Computed values

According to r²SCAN+rVV10, trigonal Cl6PbSbTl in No. 163 has a hole mass (in the ab plane) of 0.87 m_e and a hole mass (along c) of 0.77 m_e.
According to DFT-HSE06, tetragonal O3Te in No. 136 has a theoretical least direct gap of 2.42 eV and a theoretical band gap with spin-orbit coupling of 2.42 eV. In the lab, O3Te (VF3-type rhombohedral (phase I, beta-O3Te), R-3c) shows a band gap of 3.25 eV (powder).
At the r²SCAN+rVV10 level, a rhombohedral GaBO3 (10-14)/cubic SrTiO3 (110) junction shows a work of separation of 1.59 J/m², a shortest distance across of 1.43 Å and an interface dipole of 1.25 eV.
At the r²SCAN+rVV10 shifted to the HSE06 gap level, monoclinic Br8CsK2Tc in No. 10 shows an electronic permittivity of 22.5, a birefringence at long wavelengths of 5.716, a birefringence at 589 nm of 2.162, an onset of direct absorption at 1 per μm of 0.78 eV and a theoretical onset above band gap of 0.01 eV.
According to r²SCAN+rVV10, monoclinic AuPdTe4 in No. 12 has a colour CIELAB (L*) of 91, a colour CIELAB (a*) of -1, a colour CIELAB (b*) of 5 and a colour CIELAB (C*) of 5.
According to r²SCAN+rVV10 shifted to the HSE06 gap, orthorhombic FrHgPuSe3 in No. 63 has a refractive index at 589 nm (along a) of 2.97, a refractive index at 589 nm (along b) of 2.48 and a refractive index at 589 nm (along c) of 2.94.
At the DFT-HSE06 level, orthorhombic Al4BaCaO8 in No. 44 shows a theoretical band gap of 6.34 eV.
According to DFT-HSE06, the (001) surface of C2H3CuN4S in P21/c (ending in half a plane of N over H, from the bulk band edges) has a surface ionization energy of 6.44 eV.
According to DFT-r2SCAN, tetragonal Ag3TiZn4 in No. 123 has a shear modulus of 40.9 GPa, a Young's modulus of 109 GPa, a Poisson ratio of 0.33, a density of 8.47 g/cm³, a hydrostatic bulk modulus of 109 GPa and a universal anisotropy index of 1.5.
At the DFT-r2SCAN level, tetragonal Ca3HfMoO7 in No. 107 shows an energy of formation of -3.07 eV per atom.
According to DFT-r2SCAN, tetragonal Co4GaMn15 in No. 123 has a states at the Fermi level per eV per atom of its element (Mn 3d) of 0.67, a states at the Fermi level per eV per atom of its element (Co 3d) of 0.34, a states at the Fermi level per eV per atom of its element (Ga 4s) of 0.091 and a states at the Fermi level per eV per atom of its element (Ga 4p) of 0.33.
At the DFT-HSE06 level, BaVO3Cl in Pnma shows a theoretical band gap of 3.63 eV.
According to WC, tetragonal CdO2Sn in No. 122 (remark: doubtful: it includes the strain energy of another functional's geometry) has an energy of formation of -1.07 eV per atom.
According to r²SCAN+U, GaCrTeO6 in P42nm (remark: without scattering by spins) has a lattice thermal conductivity along a at 300 K by the Boltzmann equation in r2SCAN+U of 25.79 W/(m K), a lattice thermal conductivity along b at 300 K by the Boltzmann equation in r2SCAN+U of 25.79 W/(m K), a lattice thermal conductivity along c at 300 K by the Boltzmann equation in r2SCAN+U of 29.22 W/(m K), a lattice thermal conductivity in its best direction at 300 K by the Boltzmann equation in r2SCAN+U of 29.22 W/(m K) and a mean lattice thermal conductivity with one isotope of each element at 300 K by the Boltzmann equation in r2SCAN+U of 27.67 W/(m K).
At the DFT-r2SCAN level, tetragonal GePa2Sn5 in No. 123 shows a bulk modulus of 87 GPa.
At the DFT-r2SCAN level, ZrIr2 in Fd-3m shows an electrons per atom (filled shells, Zr 4d) of 3.0, a band centre from the Fermi level (filled shells, Zr 4d) of -2.93 eV, an electrons per atom (filled shells, Ir 5d) of 7.9 and a band centre from the Fermi level (filled shells, Ir 5d) of -3.66 eV.
At the DFT-HSE06 level, a S vacancy defect in monoclinic Dy2OS2 in No. 14 (4e (0.42, 0.22, 0.47)) (remark: further charges may be stable; 4f levels left out) shows a transition level above valence band (+2/+1) of 2.16 eV, a transition level below conduction band (+2/+1) of 1.39 eV, a transition level above valence band (+1/0) of 2.75 eV and a transition level below conduction band (+1/0) of 0.79 eV.
According to r²SCAN+U, KCaUCl6 in P-31c has an electron mass (in the ab plane) of 7.7 m_e and an electron mass (along c) of 27 m_e.
At the r²SCAN with HSE06 band edges level, an O-for-S substitution in tetragonal PdS (under the most favorable growth conditions for the defect) shows a formation energy with Fermi level in mid gap of 0.77 eV.
According to r²SCAN+rVV10, a rhombohedral GaF3 (01-12)/rhombohedral Bi2Se3 (0001) junction has a work of separation of 0.214 J/m², a shortest distance across of 2.91 Å and an interface dipole of 0.259 eV.
According to r²SCAN+rVV10, NaCl-type BrNa has an electron density of states mass of 0.33 m_e, an effective density of conduction states at 300 K of 4.7e+18 per cm³, a hole mass of 2.3 m_e, a hole density of states mass of 5.9 m_e, an effective density of valence states at 300 K of 3.6e+20 per cm³ and a distance to the next valence band of 0.00 eV.
According to DFT-r2SCAN, a neutral S vacancy defect in orthorhombic Cs2MoS4 in No. 62 (in the sulfur-rich limit) has a defect formation energy of 2.76 eV.
At the r²SCAN with HSE06 band edges level, a Cr-for-Sc substitution in zircon O4ScV (under the most favorable growth conditions for the defect) shows a formation energy with Fermi level at valence band top (charge +3) of -1.32 eV, a formation energy with Fermi level at valence band top (charge +2) of -1.02 eV, a formation energy with Fermi level at valence band top (charge 0) of 1.19 eV and a formation energy with Fermi level at valence band top (charge -1) of 4.94 eV.
According to r²SCAN+rVV10, monoclinic NpPd2Rb2Se4 in No. 12 has a plasma frequency of 1.57 eV, a rms Fermi velocity of 2.57 ×10⁵ m/s, a resistivity times mean free path of 53.0 ×10⁻¹⁶ Ω m², a lowest plasma frequency of 0.23 eV, a highest plasma frequency of 2.61 eV and a resistivity times mean free path along best axis of 19.2 ×10⁻¹⁶ Ω m².
According to r²SCAN+rVV10 with HSE06 band edges, a NaTl-type LiGa (111) contact to pyroxene-type BiGaO3 (001) (remark: this method failed a lab check: a barrier's change between two metals on one substrate) has an electron barrier of 0.272 eV and a hole barrier of 2.67 eV.
At the DFT-HSE06 level, a neutral Sb interstitial in Ti5In2Sb in I4/mmm (32-atom cell, from the pure elements) (remark: doubtful: it includes the strain energy of another functional's geometry) shows a defect formation energy of 3.78 eV.
At the DFT-r2SCAN level, the 193Ir Mössbauer spectrum of monoclinic CaIrLa2O6 in No. 14 shows an isomer shift against Ir metal (Ir) of -1.05 mm/s.
According to r²SCAN with HSE06 band edges, Ru on Hf's site in HfO2 in Pca21 has a unpaired electrons (charge +3) of 1, a unpaired electrons (charge +2) of 2, a unpaired electrons (charge +1) of 3, a unpaired electrons (charge 0) of 2 and a unpaired electrons (charge -1) of 1.
According to DFT-r2SCAN, CoIr in Pmmn has a states at the Fermi level per eV per atom of its element (Co 3d) of 1.12 and a states at the Fermi level per eV per atom of its element (Ir 5d) of 0.87.
At the DFT-r2SCAN level, the (01-12) surface of Nb3BN in R-3 shows a surface energy of 2.35 J/m².
According to DFT-r2SCAN, KBPO4F in Cc (remark: signs depend on the cell's orientation) has a piezoelectric stress coefficient (e11) of 0.04 C/m², a piezoelectric stress coefficient (e12) of 0.09 C/m², a piezoelectric stress coefficient (e13) of 0.01 C/m², a piezoelectric stress coefficient (e15) of 0.08 C/m², a piezoelectric stress coefficient (e24) of 0.03 C/m² and a piezoelectric stress coefficient (e26) of 0.14 C/m².
At the r²SCAN+U+rVV10 level, monoclinic Cl6Cs2Cu2Tl in No. 12 shows a states at the Fermi level of 0.26 per eV per atom.